{"formula": "AgAuIn₄", "sg": "#123", "xc": "r2SCAN", "Ag 4d contribution to N(EF) in states per eV per Ag atom": 0.045, "Au 5d contribution to N(EF) in states per eV per Au atom": 0.075, "In 5s contribution to N(EF) in states per eV per In atom": 0.093, "In 5p contribution to N(EF) in states per eV per In atom": 0.32}
{"formula": "PdIn₁₀S₁₀", "sg": "#55", "xc": "HSE06", "calculated electronic band gap [eV]": 0.32}
{"formula": "L10 CoPt", "sg": "P4/mmm", "case": "+1% uniaxial strain along [001]", "xc": "revTPSS", "magnetic moment [μB per atom]": 1.14, "experimental value": "unstrained CoPt (P4/mmm): net moment 1.2 μB/atom"}
{"formula": "La₂Ni₂Ga", "sg": "#65", "xc": "HSE06", "DOS within ~0.2 eV of EF [states/eV per atom]": 0.550}
{"formula": "SrCaTl(112) surface", "sg": "#62", "xc": "PBEsol", "γ_surf [J/m2]": 0.60}
{"formula": "Na₂CuAs", "sg": "#63", "xc": "HSE06", "first-shell As bond distance (max.) [Å]": 2.339}
{"formula": "BaAgIn4", "sg": "Cmcm", "xc": "r2SCAN", "magnetic moment [μB per atom]": 0.00}
{"formula": "CsC₂N₇O₆", "sg": "#2", "xc": "r2SCAN", "E_above_hull [meV per atom]": 728, "atomization energy per atom [eV per atom]": 4.24, "crystal density [g/cm^3]": 2.46}
{"formula": "CsAgPtBr₆", "sg": "#149", "xc": "r2SCAN+rVV10 shifted to the HSE06 gap", "static index of refraction (electronic only)": 2.00, "electronic contribution to the dielectric constant": 3.99, "index of refraction n for 589 nm light": 2.25, "long-wavelength Δn": 0.067, "refractive-index anisotropy at 589 nm": 0.213, "direct optical absorption onset E_onset at 1 μm⁻¹ [eV]": 2.21}
{"formula": "Ca3MgB8O16", "sg": "Pc", "xc": "r2SCAN", "mean atomic volume [Å³ per atom]": 10.0}
{"formula": "NbMoPtAl₅", "sg": "#25", "xc": "HSE06", "calculated electronic band gap [eV]": 0.00}
{"formula": "NaAg₂AsO₄", "sg": "#121", "xc": "r2SCAN", "electron DOS effective mass [m_e]": 0.34, "electron effective density of states (Nc) at 300 K [per cm³]": 4.9e+18, "effective hole mass [m_e]": 5.3, "hole density-of-states effective mass [m_e]": 11, "valence band effective density of states Nv at 300 K [per cm³]": 9.7e+20, "energy spacing of the two uppermost valence bands [eV]": 0.00}